DFT results

- NiPtZn2 (I4/mmm): r2SCAN energy above hull 0.0 meV/atom, cohesive energy 3.77 eV/atom, states at Fermi level 0.28 per eV per atom, unenhanced Sommerfeld coefficient 2.64 mJ/(mol K²), density 12.31 g/cm³, formation energy with spin-orbit coupling -0.440 eV/atom
- amorphous Zn71Ga15W14 oxide: r2SCAN+rVV10 (remark: a learned potential made the glass) vibrational entropy at 300 K 2.74 k_B per atom, zero-point energy 63.6 meV/atom
- perovskite barium zirconium sulfide (BaZrS3) (Pnma), element: Ba: r2SCAN, harmonic, at constant volume harmonic heat capacity at 298 K by r2SCAN 115.5 J/(mol K) [experiment: heat capacity 125.6 J/(mol K) (powder, 298.15 K, low-temperature calorimetry)]
- NiAs-type TiSb (P63/mmc): a learned potential, harmonic, on a structure that the potential relaxed and DFT didn't ratio of the lowest phonon gap's upper edge to its lower (1 if there is no gap) by a learned potential 1.27, zero-point energy by a learned potential 31.6 meV per atom, vibrational entropy at 298 K by a learned potential 67.2 J/(mol K)
- hexagonal MnPtGa (P-62m): r2SCAN energy above hull 27 meV/atom, cohesive energy 4.55 eV/atom, states at Fermi level 0.38 per eV per atom, unenhanced Sommerfeld coefficient 2.67 mJ/(mol K²), density 11.7 g/cm³, formation energy with spin-orbit coupling -0.617 eV/atom
- rhombohedral Sn3Te4 (R-3m): r2SCAN+rVV10, harmonic ratio of the lowest phonon gap's upper edge to its lower (1 if there is no gap) by r2SCAN 1.06, zero-point energy by r2SCAN 16.8 meV per atom, vibrational entropy at 298 K by r2SCAN 336.0 J/(mol K)
- tetragonal Zr2Co (I4/mcm): r2SCAN isochoric heat capacity (50 K) 23.4 J/(mol K), isochoric heat capacity (100 K) 52.2 J/(mol K), isochoric heat capacity (200 K) 68.1 J/(mol K), isochoric heat capacity (298 K) 71.7 J/(mol K), isochoric heat capacity (600 K) 74.1 J/(mol K), isochoric heat capacity (1000 K) 74.4 J/(mol K)
- orthorhombic La3Ni2Cu2Ge2Si2 (Immm): r2SCAN energy above hull 59 meV/atom, cohesive energy 4.88 eV/atom, states at Fermi level 0.53 per eV per atom, unenhanced Sommerfeld coefficient 13.8 mJ/(mol K²), density 6.73 g/cm³
- L12 TaIr3 (Pm-3m): r2SCAN isochoric heat capacity (50 K) 29.2 J/(mol K), isochoric heat capacity (100 K) 69.6 J/(mol K), isochoric heat capacity (200 K) 90.8 J/(mol K), isochoric heat capacity (298 K) 95.6 J/(mol K), isochoric heat capacity (600 K) 98.8 J/(mol K), isochoric heat capacity (1000 K) 99.2 J/(mol K)
- cubic YNi4Sn (F-43m): r2SCAN energy above hull 49 meV/atom, cohesive energy 4.66 eV/atom, states at Fermi level 0.82 per eV per atom, unenhanced Sommerfeld coefficient 11.52 mJ/(mol K²), density 8.58 g/cm³, formation energy with spin-orbit coupling -0.327 eV/atom
- pyrochlore dysprosium stannate (Dy2Sn2O7): r2SCAN isochoric heat capacity (50 K) 37 J/(mol K), isochoric heat capacity (100 K) 92 J/(mol K), isochoric heat capacity (200 K) 172 J/(mol K), isochoric heat capacity (298 K) 213 J/(mol K), isochoric heat capacity (600 K) 255 J/(mol K), isochoric heat capacity (1000 K) 267 J/(mol K)
- monoclinic CuNiV4O12 (C2): r2SCAN+U isochoric heat capacity (50 K) 58 J/(mol K), isochoric heat capacity (100 K) 149 J/(mol K), isochoric heat capacity (200 K) 265 J/(mol K), isochoric heat capacity (298 K) 328 J/(mol K), isochoric heat capacity (600 K) 405 J/(mol K), isochoric heat capacity (1000 K) 432 J/(mol K)